According to HSE06, manganese vanadium sulfide (MnV₂S₃) (P6₃/mcm, #193) has a theoretical least direct gap of 2.90 eV. At the r2SCAN level, NiGe4 (I4/mmm) shows a width of hyperbolic range of 0.00 eV and a mean interband ε2 from 800 to 2500 nm of 50. At the r²SCAN+rVV10 level, monolayer WSSe (S side down) on Zr(0001) (remark: the sheet didn't stay whole) shows a unrelaxed work of separation of 2.75 J/m², a spacing of 1.81 Å, a work function of the contact of 4.38 eV and a change of vacuum level on adding the sheet of -0.458 eV. At the PBEsol level, NbMoN2 (Pmma) shows a volume of 10 Å³ per atom. At the the study of adsorption in HSE06 (starting from r²SCAN's structures) level, NbGeSb (001) (P4/nmm, #129) shows an adsorption energy of H by HSE06 of 0.14 eV. According to PET-OMAD-S (machine-learned potential), Sr₄GeS₅ (I4/mmm, #139) has a bulk modulus of 55 GPa. At the BEEF-vdW level, TiVTaS6 (P3m1) (on the lattice of TiSnTaS6) (remark: doubtful: it relaxed to a cell whose proportions differ from the given one's by over 8%) shows a density of states within about 0.2 eV of the Fermi level of 0.489 states/eV per atom, a spin polarisation near the Fermi level of 42.08 % and a largest spin moment on one atom of 1.217 μB. According to r²SCAN+U, thallium cobalt fluoride (Tl₂CoF₄) (C2/m, #12) has an electrons per atom (filled shells, Tl 6s) of 1.8, a band centre from the valence band top (filled shells, Tl 6s) of -2.99 eV, an electrons per atom (filled shells, Tl 6p) of 0.5, a band centre from the valence band top (filled shells, Tl 6p) of -3.86 eV, an electrons per atom (filled shells, Co 3d) of 7.1 and a band centre from the valence band top (filled shells, Co 3d) of -2.17 eV. According to r²SCAN+rVV10, lead gold iodide (Pb₂AuI₇) (P1̄, #2) has a field gradient Vzz (Pb) of 8.54 ×10²¹ V/m² and a field gradient's asymmetry (Pb) of 0.48. At the r²SCAN+rVV10 level, IrOCl₃ (P4₂/mnm, #136) shows a mean Bader basin volume (Ir) of 12.8 Å³, a mean Bader basin volume (O) of 11.7 Å³ and a mean Bader basin volume (Cl) of 25.4 Å³. At the r²SCAN+U level, thallium gallium chromium fluoride (Tl₂GaCrF₆) (Pmmn, #59) shows an electrons per atom (filled shells, Tl 6s) of 1.8, a band centre from the valence band top (filled shells, Tl 6s) of -3.52 eV, an electrons per atom (filled shells, Tl 6p) of 0.5, a band centre from the valence band top (filled shells, Tl 6p) of -3.78 eV, an electrons per atom (filled shells, Ga 4s) of 1.6 and a band centre from the valence band top (filled shells, Ga 4s) of -1.80 eV. According to PBEsol, TlInMo2O8 (P-3m1) has a formation energy of -1.8 eV per atom. At the PBEsol level, Cr3Si (Pm-3n) shows an elastic constant C33 of 519 GPa, an elastic constant C44 of 154 GPa and an elastic constant C66 of 154 GPa. Experiment gives it a C44 of 128.7 GPa (single crystal, ultrasonic wave speeds). According to r2SCAN, ZrRhIrPt intermetallic (Pmmm, #47) has a states at Fermi level with spin-orbit coupling of 0.49 per eV per atom and a cohesive energy with spin-orbit coupling of 6.49 eV/atom. According to r2SCAN, bcc In has a volume of 27 Å³ per atom. As measured, In (I4/mmm) has a volume of 26.14 Å³/atom (diffraction). At the r²SCAN+rVV10 with HSE06 band edges level, a Va_S center in Ag₂HgGeTeS₃ (Cm, #8) (4b site (0.35, 0.28, 0.23), under growth conditions most favorable to the defect) (remark: further charges may be stable) shows a formation energy with Fermi level in mid gap of 1.25 eV. According to HSE06, Bi₂OF₄ (Cmcm, #63) has a theoretical band gap of 3.7 eV. According to r²SCAN with HSE06 band edges, a Hᵢ center in orthorhombic BaSi₂ (remark: further charges may be stable) has a transition level above valence band (+1/-1) of 0.81 eV and a transition level below conduction band (+1/-1) of 0.47 eV. According to HSEsol, a Ta_Sc center in scandium bismuth selenide (Sc₂BiSe) (R3̄m, #166) (site fraction 1/14) has a density of states within about 0.4 eV of the Fermi level of 0.314 states/eV per atom. According to r²SCAN shifted to the HSE06 gap, matlockite-type BaClF has a refractive index at 589 nm (across c) of 1.70 and a refractive index at 589 nm (along c) of 1.69. As measured, it has a refractive index of 1.64 (at 589 nm, in the basal plane, 298 K) and a refractive index of 1.633 (at 589 nm, along c, 298 K). At the HSE06 level, Rb3H6TeO6Cl3 (R-3c) shows a theoretical band gap of 5.2 eV. At the r2SCAN level, lithium scandium telluride (LiScTe₂) (P3̄m1, #164) shows an electron effective mass of 0.59 electron masses. At the r2SCAN level, Ti₃GaCN (P3̄m1, #164) shows a formation energy of -1.2 eV per atom. At the r2SCAN level, Ba3Ga2TiO8 (P-3m1) shows a bulk over shear modulus of 1.98, a longitudinal sound speed of 5.72 km/s, a transverse sound speed of 3.14 km/s, a mean sound speed of 3.50 km/s, a Debye temperature of 424 K and a minimum lattice thermal conductivity of 1.1 W/(m K).